DFT results

Within r²SCAN with spin–orbit coupling, mobile electrons in GaZn2AsO6 (C2/c) is found to have a S at carrier concentration 1e+18 cm⁻³ and T = 300 K of -324 uV/K, a S at carrier concentration 1e+19 cm⁻³ and T = 300 K of -144 uV/K and a S at carrier concentration 1e+20 cm⁻³ and T = 300 K of -39 uV/K.
Within DFT-r2SCAN, intermetallic Nb3V4W2 (P-3m1) is found to have a free-carrier plasma frequency of 4.75 eV, a root mean square (RMS) electron velocity on the Fermi surface of 3.36 ×10⁵ m/s, a resistivity–mean free path product (ρλ) of 8.22 ×10⁻¹⁶ Ω m², a lowest plasma frequency ωp of 4.61 eV, a largest intraband plasma frequency of 4.82 eV and a ρλ along the most favorable axis of 7.70 ×10⁻¹⁶ Ω m².
Within DFT-r2SCAN, the cesium sodium neptunium fluoride CsNa2NpF6 (R3) is found to have an E above hull of 62 meV/atom, a cohesive energy of 4.62 eV/atom, a volumetric mass density of 5.10 g cm⁻³ and a heat of formation with spin-orbit effects included of -3.355 eV/atom.
AuCu3-type YTl3 (Pm-3m) was studied in DFT-PBEsol, where its volumetric mass density equals 11.40 g cm⁻³, its mean distance to the closest neighbouring atom equals 3.306 Å, its a equals 4.676 Å and its average of the 12 shortest interatomic distances from the Y site equals 3.306 Å. When it is measured, a = 4.68 Å (diffraction).
the titanium vanadium aluminum carbide Ti5VAl2C4 (P3m1) was studied in SevenNet-l3i5 (machine-learned potential), where its c44 equals 70.14 GPa, its Poisson's ratio (Voigt–Reuss–Hill average) equals 0.266, its speed of sound (longitudinal, polycrystalline) equals 7.721 km s⁻¹, its S-wave velocity of the polycrystalline material equals 4.359 km s⁻¹ and its Debye temperature from elastic constants equals 622.1 K.
CaGeTe2 (R-3m) was studied in WC, where its computed band-gap energy equals 1.50 eV.
the zirconium copper boride Zr2CuB2 (Cmmm) was studied in DFT-r2SCAN, where its worst-axis ρ0λ equals 15.3 ×10⁻¹⁶ Ω m².
The (001) surface of Ho3CrB7 (Cmcm) (ending in Ho over B) was studied in DFT-r2SCAN, where its E_vac − EF equals 2.76 eV.
Within Boltzmann equation in PET-MAD, on a structure that the potential relaxed and DFT didn't, with Cu's mass set to 6.9, BeCu2GeS4 (I-4) (temperature: 300, grain: 20, mass of: Cu, mass: 6.9) is found to have a direction-averaged lattice thermal conductivity κ_lat at 300 K from the phonon BTE with a machine learning potential and one element's atomic mass altered of 27.57 W/(m·K), a lattice thermal conductivity along the most conductive direction at 300 K from the Boltzmann transport equation (machine-learned potential, atomic mass of one element changed) of 27.97 W/(m·K), a lowest directional κL at 300 K from the phonon Boltzmann transport equation using a machine-learning interatomic potential, with one element's mass modified of 26.76 W/(m·K), a ratio of maximum to minimum directional lattice thermal conductivity at 300 K from the Boltzmann transport equation with a machine learning potential and a modified atomic mass for one element of 1.05, a MLIP-BTE mean phonon thermal conductivity κph at 300 K with no isotopic disorder and the atomic mass of one element replaced of 29.54 W/(m·K) and a phonon ⟨Γ/ω⟩ at 300 K (MLIP, BTE, modified mass for one element) of 2.80 %.
Sc3Pt4Al7 (C2/m) was studied in DFT-r2SCAN, where its worst-axis ρ0λ equals 38.6 ×10⁻¹⁶ Ω m².
Within DFT-r2SCAN, intermetallic Sc2NiGa3 (Cm) is found to have a number of electrons in occupied 3d states per Sc atom of 1.8, an occupied Sc 3d band center relative to the Fermi level of -1.94 eV, a number of electrons in occupied 3d states per Ni atom of 8.9, an occupied Ni 3d band center relative to the Fermi level of -1.94 eV, a number of electrons in occupied 4s states per Ga atom of 1.1 and an occupied Ga 4s band center relative to the Fermi level of -6.91 eV.
the BeZnSiO4(01-12) surface (R-3) was studied in DFT-r2SCAN, where its surface energy σ equals 1.13 J/m^2.
the calcium rhenium fluoride CaReF6 (R-3) was studied in DFT-r2SCAN, where its E above hull equals 0.0 meV/atom, its cohesive energy equals 4.92 eV/atom, its volumetric mass density equals 4.29 g cm⁻³ and its heat of formation with spin-orbit effects included equals -3.050 eV/atom.
Within r²SCAN+rVV10, Pm-3m FeNi3(110) on P42/nmc ZrO2(100), fit 2 is found to have a shortest interfacial contact distance of 1.91 Å and a dipole-induced potential shift at the interface of 0.934 eV.
Within DFT-r2SCAN, AgCu3F7 (P-1) is found to have a modulus of rigidity of 21.4 GPa, an elastic modulus (E) of 55.8 GPa, a negative ratio of transverse to axial strain of 0.30, a volumetric mass density of 5.14 g cm⁻³, a bulk modulus of 35.0 GPa and a universal elastic anisotropy index of 2.8.
the tantalum molybdenum carbide Ta5Mo2C8 (I4/mmm) was studied in DFT-r2SCAN, where its volumetric mass density equals 11.60 g cm⁻³, its energy above the convex hull of competing phases equals 293 meV/atom, its cohesive energy equals 7.67 eV/atom and its electronic density of states at the Fermi level N(EF) equals 0.37 per eV per atom.